r²SCAN+U predicts that AgAsCa₂Ni₂O₁₂V₂ (space group No. 14) (remark: the magnetic order is undecided) has a maximum atomic magnetic moment μ_max of 1.71 μ_B, a magnetic polarization J of 0.00 T and an energy of the lowest non-ferromagnetic order relative to the ferromagnetic state of 0.0 meV per magnetic atom. r²SCAN+U gives CoFO₂Sr (space group No. 4) a maximum atomic magnetic moment μ_max of 2.68 μ_B, a magnetic polarization J of 0.00 T and an energy of the lowest non-ferromagnetic order relative to the ferromagnetic state of -126 meV per magnetic atom. DFT (r2SCAN) gives Ba₈Ca₇GdMo₈NO₄₇Sr₈ (space group No. 1) (remark: the magnetic order is undecided) a maximum atomic magnetic moment μ_max of 6.82 μ_B. r²SCAN+U+rVV10 predicts that Cu₂MoO₅ (space group No. 12) (remark: the magnetic order is undecided) has a maximum atomic magnetic moment μ_max of 0.70 μ_B, a magnetic polarization J of 0.11 T and an energy of the lowest non-ferromagnetic order relative to the ferromagnetic state of -6 meV per magnetic atom. DFT (r2SCAN) gives CaNi₂O₆Pr (space group No. 31) (remark: 4f moments left out) a maximum atomic magnetic moment μ_max of 0.60 μ_B, a magnetic polarization J of 0.11 T, an absolute DOS spin polarization at E_F of 100 % and an energy of the lowest non-ferromagnetic order relative to the ferromagnetic state of 28 meV per magnetic atom. DFT (r2SCAN) predicts that CdFeO₄ (space group No. 13) has a maximum atomic magnetic moment μ_max of 2.12 μ_B, a magnetic polarization J of 0.00 T and an energy of the lowest non-ferromagnetic order relative to the ferromagnetic state of -74 meV per magnetic atom. DFT (r2SCAN) predicts that Al₂Mn₂O₇ (space group No. 10) (remark: the magnetic order is undecided) has a maximum atomic magnetic moment μ_max of 2.47 μ_B, a magnetic polarization J of 0.17 T and an energy of the lowest non-ferromagnetic order relative to the ferromagnetic state of -22 meV per magnetic atom. In experiments on CoO3Ti (R-3), the ordered moment is 3.08 μB (ilmenite, for Co, 1.5 K, neutron powder diffraction). r²SCAN+U gives ilmenite CoO₃Ti a maximum atomic magnetic moment μ_max of 2.59 μ_B, a magnetic polarization J of 0.00 T and an energy of the lowest non-ferromagnetic order relative to the ferromagnetic state of -3 meV per magnetic atom. r²SCAN+U gives B₂O₅W (space group No. 14) a maximum atomic magnetic moment μ_max of 0.97 μ_B, a magnetic polarization J of 0.00 T and an energy of the lowest non-ferromagnetic order relative to the ferromagnetic state of -1 meV per magnetic atom. r²SCAN+U predicts that O₅Ti₃ (space group No. 5) has a maximum atomic magnetic moment μ_max of 0.59 μ_B, a magnetic polarization J of 0.00 T and an energy of the lowest non-ferromagnetic order relative to the ferromagnetic state of -22.1 meV per magnetic atom. r²SCAN+U predicts that Ca₃Co₁₆O₃₂V (space group No. 1) has a maximum atomic magnetic moment μ_max of 1.84 μ_B and a magnetic polarization J of 0.00 T. r²SCAN+U gives monoclinic OTi (space group No. 12) a maximum atomic magnetic moment μ_max of 0.74 μ_B and a magnetic polarization J of 0.00 T.